## SnB4O7 [Pmn21]
a calculation of effective masses (r2SCAN on HSE06's structure, without spin-orbit coupling) results
absolute CBM offset between spin channels: 0.00 eV
energy separation to the next conduction band at the CBM: 1.08 eV
minimum splitting between the top two valence bands near the VBM: 0.15 eV
minimum eigenvalue of the hole effective-mass tensor: 1.57 m_0
hole effective mass in the heaviest direction: 2.02 m_0
absolute VBM offset between spin channels: 0.00 eV

## C$_8$H$_{24}$Cl$_2$CuN$_4$O$_8$ [P-1, no. 2]
r2SCAN+rVV10 results
ΔE$_f$: -0.22 eV atom⁻¹

## Rb$_3$KOs$_2$O$_8$ [P-3m1, no. 164]
DFT (r2SCAN) results
average volume per atom: 19.7 Å³/atom

## CuTaF8 [P2/c]
r2SCAN+rVV10 results
ρ: 5.21 g/cm³
energy above the convex hull of competing phases: 28 meV/atom
cohesive energy E$_c$: 4.70 eV atom⁻¹

## La6P2NSe3 [C2/m]
r2SCAN+rVV10 results
bandwidth of hyperbolic dispersion: 0.00 eV
mean imaginary dielectric constant ε₂ due to interband transitions at wavelengths of 800 to 2500 nm: 5.9

## CsRb$_2$ReO$_4$ [I-4, no. 82]
DFT (r2SCAN) results
ΔE$_f$: -1.81 eV atom⁻¹

## Ca$_3$P$_2$ [C2/m, no. 12]
r2SCAN and r2SCAN+rVV10 results
total (electronic + ionic) dielectric constant: 15.6

## matlockite-type BaClF(001), top layer Cl, then Ba, from the bulk band edges
hybrid DFT (HSE06) results
surface electron affinity: 1.52 eV

## Ho$_3$P$_2$S [Immm, no. 71]
DFT (r2SCAN) results
compression modulus: 98 GPa

## C$_2$H$_9$FeNO$_7$P$_2$ [P-1, no. 2]
r2SCAN+U+rVV10 results
average volume per atom: 8.9 Å³/atom
lab value: volume 9.15 Å³/atom (293 K, diffraction)

## ordered V$_3$W$_{0.5}$Mo$_{0.5}$ [Amm2, no. 38], Fe incorporated on the Mo sublattice, substituted fraction x = 1/4
DFT (r2SCAN) results
lattice parameter a: 4.319 Å
unit-cell parameter b: 6.039 Å
lattice constant c: 8.377 Å
⟨d$_{NN}$⟩ (dopant site, 8-fold coordination): 2.563 Å
atomic volume change ΔΩ/Ω$_0$: -1.349 %

## Ca(SCN)$_2$ [C2/c, no. 15], H in an interstitial position, Δμ at the growth limit of lowest defect ΔH$_f$
r2SCAN with HSE06 band edges results
E$_{form}$ (E$_F$ at midgap): 1.81 eV

## Ti$_4$MoAl$_3$ [P4/mmm, no. 123], Ge incorporated on the Al sublattice (site 2 of 3), substituted fraction x = 1/12
DFT (LDA) results
electronic DOS in a window of about ±0.4 eV centered on the Fermi energy: 0.797 states/eV per atom

## MgPd$_{15}$Cu$_4$ [P4/mmm, no. 123]
DFT (r2SCAN) results
Bader volume averaged over Mg sites: 5.3 Å3
Bader volume averaged over Pd sites: 15.8 Å3
Bader volume averaged over Cu sites: 11.2 Å3

## SrSnV$_2$O$_8$ [C2/c, no. 15]
DFT (r2SCAN) results
density-of-states mass of conduction electrons: 6.4 m_0
CB effective density of states at 300 K: 4e+20 cm⁻³
energy separation between the two lowest conduction bands: 0.00 eV
effective mass of holes: 3.7 m_0
hole DOS effective mass: 5.3 m_0
valence band effective density of states N$_v$ at 300 K: 3.1e+20 cm⁻³

## VHSeS [R3m]
r2SCAN+rVV10 shifted to the HSE06 gap results
theoretical energy difference ΔE (absorption onset minus band gap): 0.99 eV
energy at which direct absorption first reaches 10 per micrometre: 2.61 eV
optical absorption coefficient for vertical transitions at a wavelength of 589 nm: 0.00 per μm
theoretical maximum power conversion efficiency of a 0.5 μm thick solar cell from direct absorption: 7.3 %